| Crystal | Space group | Case | lab value | Functional | Atomic volume [Å3/atom] |
|---|---|---|---|---|---|
| monoclinic Li₂CuPS₄ | Pc | - | - | PET-MAD-S 1.6 (machine-learned potential) | 18.7 |
| Sr3Pd3Sn | Cmcm | - | - | r2SCAN+rVV10 | 25.9 |
| L12 LaPd₃ | - | - | volume 18.89 Å³/atom (diffraction) | SCAN | 18.4 |
| AlGeSe | R-3m | - | - | r2SCAN+rVV10 | 24.2 |
| C2H12N6O8S2Zn | I-42d | - | - | r2SCAN+rVV10 | 10.1 |
| cubic Co₂GaPb intermetallic | Fm-3m | - | - | r2SCAN | 14.4 |
| orthorhombic cesium gadolinium cadmium selenide (CsGdCdSe₃) | Cmcm | - | volume 31.48 Å³/atom (153 K, diffraction) | r2SCAN0 | 32.5 |
| rhombohedral sodium lithium tantalum oxide (NaLiTa₂O₆) | R3 | R3 site ordering, fraction of unlike pairs = 46% | - | HSE06 | 12.1 |
| monoclinic sodium mercury palladium oxide (Na₃Hg₂PdO₆) | C2/m | - | - | r2SCAN | 12.7 |
| monoclinic V₄Cr₂C₃As₃ | C2/c | - | - | r2SCAN | 11.8 |
| tetragonal AgGaGeSe₄ | I-4 | +2.4% [100] uniaxial strain | - | r2SCAN+D3(BJ)-ATM | 25.2 |
| monoclinic Zr₅Mo intermetallic | C2/m | biaxially strained by +2.4% in the (001) plane | - | PBEsol | 21.3 |
| monoclinic strontium copper germanide (Sr₂CuGe) | P2₁/m | - | - | r2SCAN | 29.2 |
| monoclinic Eu₂Cu(SO₄)₂(OH)₄ | P2₁/c | - | volume 10.97 Å³/atom (293 K, diffraction) | r2SCAN+U | 11.1 |
| B3AsSe2 | R3m | - | - | r2SCAN+rVV10 | 15.5 |
| trigonal mercury(II) selenide | P3₂21 | - | HgSe (F-43m): volume 28.15 Å³/atom (diffraction) | PBEsol | 25.4 |
| tetragonal NbRu₂RhAl₂ intermetallic | P4mm | - | - | SOGGA | 13.9 |
| tetragonal CaLaCuFeO₅ | P4mm | - | - | r2SCAN+U | 12.2 |
| hexagonal calcium aluminum carbide (CaAl₃C₃) | P6₃/mmc | - | - | r2SCAN | 12.6 |
| orthorhombic Ba₃Sr₄In₄ intermetallic | Immm | - | - | r2SCAN | 42.5 |
| hexagonal CaAg₂Al₃ intermetallic | P6/mmm | - | - | r2SCAN | 19.2 |
| orthorhombic barium molybdenum nitride (Ba₃MoN₄) | Pbca | - | - | r2SCAN | 21.5 |
| monoclinic sodium aluminum arsenide (Na₂Al₂As₃) | P2₁/c | - | volume 22.70 Å³/atom (diffraction) | HSE06 | 22.8 |
| Li4CaZn2 | R-3m | - | - | r2SCAN | 19.5 |